Calculated properties

At the r2SCAN level, Li2BaBiF6 (Fm-3m) shows a V/N of 12.3 Å^3/atom. According to r2SCAN, CrCu₄Se₄ (No. 121) has a V/N of 19.4 Å^3/atom. According to HSE06+D3, C₁₂As₄N₁₂BrF₃₁ (No. 1) has a V/N of 14.1 Å^3/atom. At the r2SCAN level, VZrB₃ (No. 63) shows a V/N of 9.8 Å^3/atom. At the r²SCAN+U+rVV10 level, CrIn₃Tl₃Br₈ (No. 12) shows a V/N of 36.6 Å^3/atom. According to PBEsol, AlGa₂ScN₄ (No. 25) (+3% uniaxial strain parallel to [100]) has a V/N of 12.0 Å^3/atom. According to r2SCAN, a random alloy of Cu₂Hg₀.₅Mn₀.₅SiSe₄ (No. 31) has a V/N of 22.1 Å^3/atom. According to r2SCAN, IrCuSr₂O₆ (No. 87) has a V/N of 12.3 Å^3/atom. At the PBEsol level, CsZn4BiAs2 (P4/mmm) (at 0.5 GPa) shows a V/N of 24.0 Å^3/atom. According to r2SCAN, Ce2Ni7 (P63/mmc) has a V/N of 13.9 Å^3/atom. Measurements on Ce2Ni7 (P63/mmc) find a volume of 14.37 Å³/atom (diffraction). At the PBEsol level, AlNaS₂ (No. 119) shows a V/N of 20.0 Å^3/atom. According to PET-OMat-S (machine-learned potential), Ruddlesden-Popper Sr2TiO4 (I4/mmm) has a V/N of 13.9 Å^3/atom. Experiment gives it a volume of 13.58 Å³/atom (diffraction). According to PBEsol, Sc8Zr2ZnHg (I4/mmm) has a V/N of 22.0 Å^3/atom. According to LDA, TiPtCoAl (F-43m) (remark: not the ground state; doubtful) has a V/N of 13.3 Å^3/atom. According to PBEsol, BiIn₃Ag₈ (No. 160) has a V/N of 19.7 Å^3/atom. According to r2SCAN, GaNbHf (No. 129) has a V/N of 18.5 Å^3/atom.